Computed values

With DFT-HSE06, we obtain for RbGeCl3 (R3c) a calculated least direct gap of 3.90 eV. When RbGeCl3 (P21/m) is measured, the optical gap is 3.9 eV (powder, UV-visible absorption edge).
With r2SCAN+rVV10, we obtain for Ag2SiTe3 (No. 44) a density of 5.79 g/cm³, an energy above competing phases of 40 meV/atom, a cohesive energy of 3.16 eV/atom and a states at Fermi level of 0.12 per eV per atom.
With DFT-PBE, we obtain for LiErPtSn (No. 186) a density of 10.47 g/cm³, an energy above competing phases of 90 meV/atom and a states at Fermi level of 0.09 per eV per atom.
Calculations on RbMg2InCl6 (No. 194) with HSE06+D3 yield a formation energy of -1.9 eV per atom.
With PBEsol with the coupling to phonons, we obtain for Ti2SiC MAX phase a Sommerfeld coefficient γ of 4.60 mJ/(mol K²).
Calculations on orthorhombic YAlO3 (temperature: 300) with DFT-r2SCAN yield a lattice thermal conductivity in its best direction at 300 K by the Boltzmann equation in r2SCAN of 12.56 W/(m K), a mean lattice thermal conductivity with one isotope of each element at 300 K by the Boltzmann equation in r2SCAN of 11.43 W/(m K), a share of the heat-carrying phonons' scattering that is by four-phonon collisions at 300 K by the Boltzmann equation in r2SCAN of 3 % and a free path beyond which half of the heat is carried at 300 K by the Boltzmann equation in r2SCAN of 92.4 nm.
Calculations on NiAs-type FeS (on the lattice of FeSe) with PET-OMat-S (machine-learned potential) yield a lowest optical phonon at the zone centre (negative if imaginary) of -38.84 cm⁻¹.
Calculations on NbSe2 (No. 187) with vdW-DF-cx yield a formation energy of -0.9 eV per atom.
Calculations on Li2CaAmH6 (No. 225) with DFT-r2SCAN yield a volume of 10 Å³ per atom.
With r2SCAN+rVV10, we obtain for sulvanite Cu3NbS4 a formation energy of -0.7 eV per atom.
Calculations on NbMoRuC (No. 187) with DFT-PBEsol (remark: without LO-TO splitting) yield a highest zone-center phonon of 670 cm⁻¹.
Calculations on Cs4Fe4O7F2 (No. 150) (transition: Néel) with r2SCAN fit to orders, mean field yield a mean-field Néel temperature by the fit to orders of 1868 K.
With r2SCAN+rVV10, we obtain for Rb3As7 (Cc) a density of 3.93 g/cm³ and a cohesive energy of 2.82 eV/atom.
With DFT-r2SCAN, we obtain for Ti3TaP4 (No. 156) a bulk modulus of 157 GPa.
Calculations on C54 TiSi2 (No. 70) with DFT-PBEsol yield a lattice constant a of 4.762 Å, a lattice constant b of 8.182 Å, a lattice constant c of 8.496 Å, a density of 4.175 g/cm³, a mean distance to the nearest neighbour of 2.523 Å and a shortest distance from Si to its first shell of neighbours of 2.516 Å. As measured, TiSi2 (Fddd) has a = 4.8, b = 8.268, c = 8.552 Å (diffraction, on the paper's own axes) and a density of 4.13 g/cm³ (pycnometry).
With DFT-r2SCAN, we obtain for BaSrMn4P4 (No. 123) a formation energy of -1.0 eV per atom.
Calculations on ZrTaTc2 (No. 225) with DFT-PBEsol yield a coherence length without defects of 726 nm, a product of λ and the phonons' mean square energy of 220 meV², a spread of the superconducting gap over the Fermi surface of 85 %, a London penetration depth without defects of 36 nm and a logarithmic mean energy of the phonons that couple of 21.1 meV.
With r2SCAN+rVV10, we obtain for HgVO3 (No. 2) a density of 7.09 g/cm³, an energy above competing phases of -22 meV/atom and a cohesive energy of 4.76 eV/atom.
With PET-OMAD-S (machine-learned potential), we obtain for LuScP2O8 (No. 119) a shear modulus (Hill average) of 75.88 GPa, a Young's modulus (Hill average) of 195.8 GPa, a highest zone-centre vibration of the computed cell of 1063 cm⁻¹, an energy of mixing from LuPO4 and ScPO4 in the I41/amd structure of 14.27 meV/atom, a Poisson's ratio (Hill average) of 0.290 and a longitudinal speed of sound in a polycrystal of 7.053 km/s.
With DFT-PBEsol, we obtain for WVC2 (R3m) (remark: without LO-TO splitting) a highest zone-center phonon of 659 cm⁻¹.
Calculations on Au (Fm-3m) with DFT-PBEsol yield a lattice constant a of 4.080 Å, a density of 19.27 g/cm³, a mean distance to the nearest neighbour of 2.885 Å, a shortest distance from Au to its first shell of neighbours of 2.885 Å and a longest distance from Au to its first shell of neighbours of 2.885 Å. Measurements on it find a = 4.078 Å (fcc) and a density of 19.32 g/cm³ (cast).
With r2SCANh, we obtain for GaAlP2 (P63mc) a formation energy of -0.7 eV per atom.
With GW (G₀W₀@r2SCAN), we obtain for KPH2 (Imm2) a calculated band gap of 4.3 eV.
With r2SCAN+U, we obtain for Fr2CoO3 (No. 63) a formation energy of -1.3 eV per atom.
With DFT-PBE, we obtain for zinc-blende CdSe a calculated band gap of 0.6 eV. Experimentally, CdSe (F-43m) has a band gap of 1.7 eV (zincblende, 300 K).
Calculations on Mg2ScRuO6 (No. 5) with DFT-r2SCAN yield a largest atomic moment of 1.57 μB, a magnetisation of 0.00 T and a lead of parallel spins over the best other order of -32 meV per magnetic atom.
With DFT-PBEsol, we obtain for Sc4AsP3 (Pm-3m) a formation energy of -1.5 eV per atom.
With r2SCAN+U, we obtain for TlBa2UO6 (Fm-3m) (no spin) a volume of 17 Å³ per atom.
Calculations on VOCl (No. 59) with r2SCAN+rVV10 yield a largest atomic moment of 1.48 μB, a magnetisation of 0.00 T and a lead of parallel spins over the best other order of -19 meV per magnetic atom. In the lab, VOCl (Pmmn) shows an ordered moment of 1.3 μB (for V, roughly, at 2 K, by neutron diffraction, on a powder).
Calculations on Cu2O (No. 224) (at 15 GPa) with DFT-PBEsol (remark: doubtful) yield a mean electronic relative permittivity of 12.18 and a long-wavelength refractive index (mean over directions) of 3.490. In experiments on Cu2O (Pn-3m) at ambient pressure, the electronic permittivity is 6.46. In experiments on Cu2O (cuprite, Pn-3m) at ambient pressure, the refractive index is 2.849 (298 K, red light).
Calculations on W3ReB4 (Imm2) with DFT-r2SCAN yield a magnetic moment of 0.0 μB per atom.
With PET-OMAD-S (machine-learned potential), we obtain for Ga2PN (P3m1) (remark: without LO-TO splitting) a highest zone-center phonon of 549 cm⁻¹.